Calculated properties

Zn3GeAl (No. 186) by SG4 => ΔH_f 0.07 eV per atom
MgCd2ZnSe4 (I-4), Mg vacancy, in the growth that favours it most by r2SCAN+rVV10 with HSE06 band edges (remark: further charges may be stable) => formation energy at the VBM for charge state +4 1.99 eV, formation energy at the VBM for charge state +3 1.42 eV, formation energy at the VBM for charge state +2 1.31 eV, formation energy at the VBM for charge state 0 2.27 eV, formation energy at the VBM for charge state -1 2.73 eV, formation energy at the VBM for charge state -2 3.96 eV
crystalline AlMg/a-Al2O3 gate stack by r²SCAN (remark: a learned potential made the glass; this method failed its lab check) => Φ_m,eff 3.280 eV
lithium beryllium nitride LiBeN (No. 14), antisite beryllium on the lithium sublattice, at the defect's most favorable μ limit by r2SCAN with HSE06 band edges (remark: further charges may be stable) => formation energy (E_F = E_g/2) 0.19 eV
Sc5AsSe4 (No. 87) by r2SCAN+rVV10 => weighted surface energy γ̄ (Wulff shape) 0.733 J m-2, equilibrium crystal shape (ECS) flatness 1.01, elongation of the equilibrium crystal habit 1, sphericity of the equilibrium crystal shape 0.82, 5 nm particle formation energy -1.687 eV per atom
thallium zinc scandium fluoride TlZnScF6 (No. 74) by r²SCAN => V_zz(Tl) -14.7 ×10²¹ V/m², EFG asymmetry (Tl) 0.21, V_zz(Zn) -3.08 ×10²¹ V/m², EFG asymmetry (Zn) 0.03, Zn quadrupolar coupling magnitude 9.07 MHz, position of the highest-frequency peak in the zinc NQR spectrum 2.72 MHz
sodium lithium chromium fluoride NaLi2CrF6 (No. 148) by HSE06 (remark: doubtful) => harmonic average of the effective mass of holes over crystal directions 7.963 mₑ
aluminum zirconium nitride AlZr3N2 (No. 194), (0001) facet, Al termination above Zr by r²SCAN => work function φ 4.05 eV
francium copper gold sulfide FrCuAu2S2 (No. 12) by r2SCAN+rVV10 => shortest Cu–S distance 2.15 Å, shortest Au–S distance 2.34 Å, shortest Fr–S distance 3.58 Å
chalcopyrite zinc germanium dinitride by LDA => mean atomic volume 11.1 Å³/atom [experiment: ZnGeN2 (Pna21): volume = 11.40 Å³/atom (diffraction)]
SrHo2CuO5 (Pnma) by r2SCAN shifted to the HSE06 gap => refractive index n along [100] at λ = 589 nm 2.05, refractive index n_b at 589 nm 2.03, refractive index n in the crystallographic c direction at λ = 589 nm 1.94
magnesium cadmium telluride MgCdTe2 (No. 160) by r2SCAN+rVV10 => ratio of bulk to shear moduli (K/G) 3.05, longitudinal acoustic velocity 3.48 km/s, transverse sound velocity 1.66 km/s, average acoustic velocity 1.87 km/s, Debye temperature θ_D 172 K, glass limit of κ_lat 0.36 W m⁻¹ K⁻¹
Nb3WMo4 intermetallic (No. 123) by r²SCAN => V_zz(W) -1.55 ×10²¹ V/m², EFG asymmetry (W) 0.00, V_zz(Mo) -1.73 ×10²¹ V/m², EFG asymmetry (Mo) 0.98, Mo quadrupolar coupling magnitude 0.919 MHz, position of the highest-frequency peak in the molybdenum NQR spectrum 0.244 MHz
Co7Ni2 (Cmcm) by r2SCAN, quasi-harmonic to first order => direction-averaged linear expansion coefficient α_L(300 K) computed with the r2SCAN functional 12.3 ×10⁻⁶ K⁻¹, r²SCAN mean coefficient of linear thermal expansion (CLTE) between 300 and 1000 K 13.3 ×10⁻⁶ K⁻¹, mode-averaged Grüneisen parameter at 300 K calculated with the r²SCAN functional 2.18, r2SCAN thermal pressure coefficient at 300 K 7.96 MPa/K
rhombohedral NaLuS2(10-11) covered by cubic Y2O3(110) by r2SCAN+rVV10 => work of separation 1.04 J m-2, smallest cross-interface atomic separation 2.10 Å, interface dipole -1.58 eV
Y6Ag5Ga (Cmmm) by r²SCAN => Re ε_r at 633 nm wavelength -2.6, imaginary dielectric function ε_2(633 nm) 9.7
orthorhombic perovskite YScO3(110) covered by rhombohedral Ga2O3(01-12) by r2SCAN+rVV10 => work of separation 2.11 J m-2, smallest cross-interface atomic separation 1.86 Å, interface dipole 1.34 eV
NaBa4B3N6 (No. 229) by r²SCAN => electron Fröhlich parameter α_e 2.26, electron polaron binding energy 102 meV, polaronic electron mass 0.72 mₑ, hole Fröhlich coupling constant 3.59, polaronic binding energy of a hole 165 meV, h⁺ polaron eff. mass 2.5 mₑ
manganese hydride Mn4H7 (No. 11) by r2SCAN+rVV10 => net magnetic moment μ 0.00 μB per atom
Ti2NbBi intermetallic (No. 123) by r²SCAN => ħω_p (intraband, unscreened) 3.71 eV, minimum unscreened plasma energy over polarizations 3.63 eV, lowest bulk plasmon energy 18.39 eV, plasmonic figure of merit −ε′/ε″ at 633 nm 0.07, solar absorptance at zero transmittance 41 %, VLT (10 nm film) 19 %
Ba3YPd2O9 (P63/mmc) by r²SCAN (remark: may be too low, without LO-TO splitting) => ω_max 762 cm⁻¹
silver chromium fluoride AgCrF5 (No. 71), FM ordering by r²SCAN => degree of spin polarisation around E_F 83.05 %, highest spin moment of any atom 2.225 μ_B
Ti5MnAl2 intermetallic (No. 139) by r²SCAN => μ_Mn -1.95 μ_B
calcium iron nitride Ca2FeN2 (No. 12), temp. 300 K by r²SCAN => a-axis κ_ph within one 100 nm crystallite 6.0 W m⁻¹ K⁻¹, lattice thermal conductivity κ_L of an individual 100 nm crystallite along the b axis 6.5 W m⁻¹ K⁻¹, single-grain lattice thermal conductivity κ_l (c axis, 100 nm grain) 4.7 W m⁻¹ K⁻¹
zircon-type ZrSiO4(100) covered by zircon-type TbPO4(100) by r2SCAN+rVV10 => work of separation 2.17 J m-2, smallest cross-interface atomic separation 2.23 Å, interface dipole -0.118 eV
strontium nickel germanide Sr3Ni2Ge4 (No. 12) by r²SCAN => average Bader volume of Sr 19.7 Å^3, average Bader volume of Ni 20.8 Å^3, average Bader volume of Ge 27.0 Å^3
InBr2I (P63/mmc), on the lattice of TlBr2I by SevenNet-l3i5 (machine-learned potential) => C11 7.91 GPa, C12 5.29 GPa, C13 8.31 GPa, C33 17.36 GPa, C44 0.29 GPa
HfZrCo2Zn (Imm2), +2.25% uniaxial strain along [010] by r²SCAN => lattice parameter a 3.992 Å, cell length b 5.295 Å, lattice constant c 7.356 Å, D_calc 9.676 g/cc, average nearest-neighbour interatomic distance 2.481 Å, shortest Hf nearest-neighbour distance 2.624 Å
Hf3Co2Ru intermetallic (No. 123) by r²SCAN => size of the spin moment per hafnium atom with spin-orbit interaction included 0.12 μ_B, size of the spin moment per cobalt atom with spin-orbit interaction included 1.46 μ_B, net μ_spin (SOC) 1.98 μB per formula unit
Ni4Rh5Cu intermetallic (No. 123) by r²SCAN => D_calc 10.99 g/cc, average nearest-neighbour interatomic distance 2.556 Å, lattice parameter a 2.640 Å, lattice constant c 17.62 Å, ⟨d⟩ from the Rh site to its 12 NNs 2.591 Å
Sr3SF3 (No. 148) by r²SCAN => ab-plane effective electron mass 1.6 mₑ, c-axis electron effective mass 2.0 mₑ
titanium zirconium tin carbide TiZrSnC (No. 187) by r2SCAN+SOC => ΔH_f -0.84 eV per atom